First-principles data

crystal, symmetry, case, theory, spin moment per Cr atom [Bohr magnetons], lab value
LiCrGe2O6, P21/c, -, GGA-PBE, 2.31, ordered moment 2.33 μB (for Cr)
cadmium thiochromite thiospinel, -, r²SCAN-relaxed geometry, PBEsol with its own U and V, 3.09, "ordered moment 3 μB (normal cubic spinel, single crystal, for Cr, 2 K, SQUID magnetometry)"